Calculated properties

With r2SCAN, we obtain for cubic F1 Na3 O4 Se1 in P-43m a high-frequency relative permittivity of 2.27, a minimum optical phonon frequency at q = 0 of 119 1/cm, an ω<sub>max</sub>(Γ) with LO–TO splitting of 918 1/cm and an average frequency of the IR-active modes of 149 1/cm.
With r2SCAN, we obtain for orthorhombic Cr3 Sc2 Si4 in Pnma (wavelength: 250, thickness: 10) a lowest principal plasma energy of 0.79 eV, a middle principal plasma frequency normalised by the highest of 0.74, a 250 nm reflectivity of 39 %, a plasmonic FOM (−Re ε/Im ε) at 250 nm of 0.00, a perceptual lightness L* of 75 and an a* of 1.
Calculations on orthorhombic SrP<sub>2</sub>O<sub>6</sub> (strontium metaphosphate) in Fdd2 with HSE06 yield a magnetization M of 0.00 μB per atom.
With r²SCAN+rVV10, we obtain for LiCoSeCl in P4/nmm a ρ of 4.15 g cm⁻³, an atomisation energy per atom of 3.78 eV/atom and a DOS(E<sub>F</sub>) of 0.349 per eV per atom.
With a learned potential, quasi-harmonic to first order, on a structure that the potential relaxed and DFT didn't, we obtain for orthorhombic Au1 Be1 Sc1 in Pnma an average linear thermal expansion coefficient at room temperature (machine-learning potential) of 10.9 ppm/K, an average coefficient of linear thermal expansion between 300 and 1000 K from a machine-learned interatomic potential of 11.9 ppm/K, a thermodynamic Grüneisen parameter at room temperature computed with a machine-learned interatomic potential of 1.66, a MLIP-predicted isochoric thermal pressure coefficient at room temperature of 3.87 MPa/K, a MLIP-predicted coefficient of thermal expansion α<sub>a</sub> at room temperature of 13.7 ppm/K and a linear thermal expansivity parallel to b at room temperature (machine-learned force field) of 3.8 ppm/K.
With HSE06, we obtain for monoclinic Cu1 Fe1 Ge2 N4 in Pc a maximum local magnetic moment of 3.75 μ_B, a saturation magnetization of 0.00 T and a magnetic energy difference ΔE = E<sub>other</sub> − E<sub>FM</sub> (lowest-energy other order) of -4 meV per magnetic atom.
With LDA, we obtain for cubic Al1 Au2 Ti1 in Fm-3m (lattice fixed to that of ScAu<sub>2</sub>Al) (remark: doubtful) a Fermi velocity averaged over the Fermi surface of 4.058 10⁵ m/s.
Calculations on G-phase Zr<sub>6</sub>Ni<sub>7</sub>Al<sub>16</sub> with r2SCAN yield a ρ of 5.32 g cm⁻³, an energy relative to competing phases of -29 meV/atom, an atomisation energy per atom of 4.96 eV/atom and a DOS(E<sub>F</sub>) of 0.43 per eV per atom.
Calculations on orthorhombic B1 Ga1 O4 Sn1 in Pmn2<sub>1</sub> with HSE06 yield a calculated min. direct gap of 3.99 eV.
With HSE06, we obtain for orthorhombic KHF<sub>2</sub> (potassium bifluoride) in Pnnm a calculated E<sub>g</sub> of 8.85 eV.
With r2SCAN, we obtain for cubic Cs2 F6 Mn1 Pd1 in Fm-3m a shear elastic modulus of 33 GPa and an E of 85 GPa.
With r²SCAN+rVV10, we obtain for chalcopyrite cadmium silicon arsenide in I-42d a ρ of 5.09 g cm⁻³, an energy relative to competing phases of -48 meV/atom and an atomisation energy per atom of 3.26 eV/atom. Experimentally, it has a density of 5.12 g/cm³ (chalcopyrite, from lattice constants).
Calculations on monoclinic Cu1 H4 Ni3 Sc1 in Cm with r2SCAN yield a ρ of 6.57 g cm⁻³, an atomisation energy per atom of 3.68 eV/atom and a DOS(E<sub>F</sub>) of 0.113 per eV per atom.
With r²SCAN+U+rVV10, we obtain for triclinic Cr1 F6 Pd1 in P-1 a ρ of 4.86 g cm⁻³ and an energy relative to competing phases of 39 meV/atom.
With r2SCAN, we obtain for tetragonal Mo2B in I4/mcm a mean atomic volume of 12.1 Å^3/atom. As measured, it has a volume of 12.15 Å³/atom (diffraction).
Calculations on a sheet of beta-GaS in P63/mmc (2 layers) with LDA yield an energy of cleavage of 0.17 J/m^2.
Calculations on LiBaPO4 in P63 with r2SCAN yield a ρ of 4.03 g cm⁻³, an energy relative to competing phases of 8 meV/atom and an atomisation energy per atom of 5.55 eV/atom.
With r²SCAN+U, we obtain for monoclinic Fe4 Li5 Mo1 O10 in C2/m a maximum local magnetic moment of 3.98 μ_B, a saturation magnetization of 1.08 T and a magnetic energy difference ΔE = E<sub>other</sub> − E<sub>FM</sub> (lowest-energy other order) of -68 meV per magnetic atom.
With r²SCAN+rVV10, we obtain for orthorhombic TiCl<sub>3</sub> (titanium trichloride) in Immm a ρ of 2.83 g cm⁻³, an energy relative to competing phases of 58 meV/atom, an atomisation energy per atom of 4.14 eV/atom and a DOS(E<sub>F</sub>) of 0.45 per eV per atom. In the lab, TiCl3 (hexagonal) shows a density of 2.64 g/cm³ (298 K). In the lab, TiCl3 (phase not stated) shows a cohesive energy of 3.93 eV per atom (heats of formation).
Calculations on orthorhombic Se3 Sn1 Zr1 in Pnma with r²SCAN+rVV10 yield a mean atomic volume of 27.1 Å^3/atom.
With HSE06, we obtain for CuGaCl4 in P-42c a calculated min. direct gap of 3.86 eV.
Calculations on Y3Co4Si11 in P4mm (pH: 7) with a Pourbaix diagram (r²SCAN, with tabulated energies of ions and oxides) yield a thermodynamic driving force for aqueous decomposition at pH 7 and a potential of 1.23 V of 7.22 eV/atom, a dissolved plus gaseous atom fraction on an O- and H-free basis (pH = 7, E = 1.23 V) of 78 % and a volume of O-bearing solid corrosion products normalized to the volume of material consumed (pH 7, 1.23 V) of 0.4.
Calculations on L12 LaPd<sub>3</sub> in Pm-3m ((001)-plane biaxial strain: -2.4%) with PBEsol yield a mean density of states in a window of roughly ±0.2 eV centred on E<sub>F</sub> of 0.252 states/eV per atom, a Fermi velocity averaged over the Fermi surface of 7.125 10⁵ m/s, an unscreened plasma energy averaged over polarisation directions of 4.625 eV, a Drude ħω_p (ab-plane component) of 4.580 eV, a ħω_p,c of 4.712 eV and an orientation-averaged ρλ product of 18.50 10⁻¹⁶ Ω m².
Calculations on BeICl in Cmmm with HSE06 yield a calculated min. direct gap of 5.27 eV.